Calculated properties

Mg3MnPd6 (space group P2_1/m)
functional: r2SCAN meta-GGA
heat of formation: -0.6 eV per atom

LiCa2C3H (space group P4/mbm)
functional: r2SCAN meta-GGA
principal EFG component Vzz at the Li site: -0.084 ×10²¹ V/m²
EFG asymmetry parameter η at the Li site: 0.00
Li NQCC (absolute value): 0.081 MHz
highest NQR transition frequency for Li: 0.040 MHz
principal EFG component Vzz at the Ca site: 2.24 ×10²¹ V/m²
EFG asymmetry parameter η at the Ca site: 0.67

L12 NbRh3(100) deposited on monoclinic As2Te3(001)
functional: r2SCAN+rVV10
remark: this method failed a lab check: work of separation
work per unit area to separate the interface into two free surfaces: 3.20 J/m^2

rhombohedral molybdenum disulfide, at 1 GPa
functional: GFN1-xTB (tight binding)
remark: doubtful: it relaxed to a cell whose proportions differ from the given one's by over 8%
mean atomic volume: 17 A^3/atom
measured: MoS2 (R3m) at ambient pressure: volume 17.61 Å³/atom (diffraction)

C8H7N3O3S (space group P-1)
functional: r2SCAN+rVV10
average QTAIM atomic volume of C: 10.0 Å^3
average QTAIM atomic volume of H: 5.8 Å^3
average QTAIM atomic volume of O: 18.0 Å^3
average QTAIM atomic volume of N: 13.6 Å^3
average QTAIM atomic volume of S: 6.2 Å^3

O5PtSe2 (space group C2/c), at a temperature of 300 K
functional: r2SCAN+rVV10
a-axis phonon thermal conductivity κph: 2.4 W/mK
phonon thermal conductivity along b: 3.5 W/mK
phonon thermal conductivity parallel to c: 5.2 W/mK

Cd2Pd6Pt3Tl (space group C2/m)
functional: GGA-PBEsol
bulk modulus: 184 GPa

GdYBiO2 (space group I4/mmm), random alloy
functional: r2SCAN meta-GGA
mean atomic volume: 21 A^3/atom

Ag6CuSe4 (space group I-42m)
functional: r2SCAN meta-GGA
ρλ figure of merit along the worst transport axis: 268 ×10⁻¹⁶ Ω m²

MoCoPt2 (space group Pmm2), spins up-down-up-down
functional: GGA-PBEsol
⟨dNN⟩: 2.664 angstrom

SmNi4Sn2 (space group I4/mcm)
functional: r2SCAN meta-GGA
average QTAIM atomic volume of Sm: 19.3 Å^3
average QTAIM atomic volume of Ni: 13.7 Å^3
average QTAIM atomic volume of Sn: 19.8 Å^3

Pb3SnZr5 (space group P6_3/mcm)
functional: r2SCAN meta-GGA
mean imaginary part of the interband dielectric function from 800 to 2500 nm: 27

Ag2Ba5Ir (space group C2/c)
functional: r2SCAN meta-GGA
DOS(EF) (with SOC): 0.57 per eV per atom

Al4S7Sr (space group Pmn2_1)
functional: r2SCAN meta-GGA
ratio of bulk modulus to shear modulus: 1.54
longitudinal elastic wave velocity (vl): 3.92 km/s
vt: 2.32 km/s
average sound velocity: 2.57 km/s
Debye temperature θD: 268 K
minimal lattice thermal conductivity (k_min): 0.59 W/mK

AuF6Pu (space group P-1)
functional: HSE06 hybrid DFT
computed energy band gap: 2.5 eV

1T-HfSe2 (space group P-3m1), +3% uniaxial strain along [0001]
functional: GLLB-SC
average electron effective mass: 0.51 mₑ

Ba5Bi3O (space group I4/mcm)
functional: r2SCAN+rVV10
ab-plane effective electron mass: 1.1 mₑ
effective electron mass in the c direction: 17 mₑ

K2PuS4Y (space group P2/m)
functional: r2SCAN+rVV10
net magnetic moment μ: 0.6 μ_B/atom

BCeCo4 (space group P6/mmm)
functional: r2SCAN meta-GGA
electron occupation of the 5d subshell per cerium atom: 2.7
Ce 5d-band center vs. EF (occupied states): -3.02 eV
electron occupation of the 4f subshell per cerium atom: 1.1
Ce 4f-band center vs. EF (occupied states): -0.93 eV
electron occupation of the 3d subshell per cobalt atom: 7.8
Co 3d-band center vs. EF (occupied states): -2.38 eV

F6InY (space group Fm-3m)
functional: r2SCAN meta-GGA
strongest IR peak position: 495 cm^-1
highest infrared intensity among the vibrational modes: 1777 km/mol
total infrared absorption intensity: 2429 km/mol
wavenumber of the highest-lying longitudinal polar phonon: 599 cm^-1

CaRhSi4 (space group C2/m)
functional: r2SCAN meta-GGA
principal EFG component Vzz at the Ca site: 1.90 ×10²¹ V/m²
EFG asymmetry parameter η at the Ca site: 0.99
Ca NQCC (absolute value): 1.88 MHz
highest NQR transition frequency for Ca: 0.359 MHz
principal EFG component Vzz at the Rh site: -4.07 ×10²¹ V/m²
EFG asymmetry parameter η at the Rh site: 0.50

CeGa2Ni (space group Cmmm)
functional: r2SCAN meta-GGA
net magnetic moment μ: 0.0 μ_B/atom

Nb2Co (space group I4/mcm)
functional: optB88-vdW
min. optical phonon freq. at Γ (imag. as negative): 132.1 cm^-1

Nb3Se4 (space group P63/m), Te substituting for Se (6-fold site), 1 in 24
functional: PET-OMat-S (machine-learned potential)
substitutional energy: 1.1 eV